DFT results

compound; symmetry; case; measured; functional; volume [Å³/atom]
W3Ta2Zr; P4/mmm; -; -; revTPSS; 17.2
Ag3Mg; I4/mmm; -; Ag3Mg (Pm-3m): volume 17.34 Å³/atom (diffraction); LDA; 16.3
(NH4)2Cu2P6O18·8H2O; P-1; -; -; r²SCAN+rVV10; 9.1
PdTi2Te3Se3; R3; -; -; r²SCAN+rVV10; 24.9
InPbCsBr6; P312; -; -; r²SCAN+rVV10; 41.0
Ga4Rh2Zr3; P-6; -; -; PBEsol; 16.8
TiRh2Cu; P4/mmm; -; -; r2SCAN; 13.4
LiMo2O11P2; P21/m; -; -; r²SCAN+U; 12.6
Cu4Pd7Mg; P-1; -; -; r2SCAN; 14.0
KHgO3C3N3; Pnma; -; volume 16.33 Å³/atom (diffraction); r2SCAN; 16.3
Mg3HgSe4; P-43m; -; -; PBEsol; 26.8
Ag2Gd; I4/mmm; -; volume 21.84 Å³/atom (diffraction); r2SCAN; 21.8
PbSnSr2Si; Pm; biaxially strained by +1.2% in the (010) plane; -; HSE06; 32.2
AlInAsP; Pmmn; -; -; PBEsol; 19.4
ZnTi2Ge3; Amm2; biaxially strained by -1% in the (100) plane; -; HSE06; 15.4
Sc2YN3; Immm; -; -; r2SCAN; 12.5